DFT results

Crystal  Symmetry  Theory  Remark  Result  observed
Ti3AlC2  P63/mmc  LDA  -  sound velocity, longitudinal 9.03 km s⁻¹; transverse sound speed cT 5.59 km s⁻¹; Debye temperature TD 798 K  longitudinal speed of sound 8.88 km/s (polycrystal, ultrasonic pulse-echo), transverse speed of sound 5.44 km/s (polycrystal, ultrasonic pulse-echo), Debye temperature 765 K (312 MAX phase, calorimetric)
rocksalt VN  -  optB88-vdW  -  sound velocity, longitudinal 9.27 km s⁻¹; transverse sound speed cT 5.05 km s⁻¹; Debye temperature TD 809 K  Debye temperature 420 K (B1, calorimetric, computed per mole of metal atoms, not per mole of all atoms, low-temperature specific heat)
amorphous Si0.67B0.19Al0.14O0.565N0.847  -  r2SCAN+rVV10  a learned potential made the glass  longitudinal elastic wave speed 8.48 km s⁻¹; shear sound velocity 4.88 km s⁻¹  -
cubic Fe5 O12 Y3  Ia-3d  revPBE  -  sound velocity, longitudinal 6.63 km s⁻¹; transverse sound speed cT 3.55 km s⁻¹; Debye temperature TD 512 K  longitudinal speed of sound 7.29 km/s (garnet, 293 K), transverse speed of sound 3.87 km/s (garnet, single crystal), Debye temperature 562 K (garnet, from elastic constants)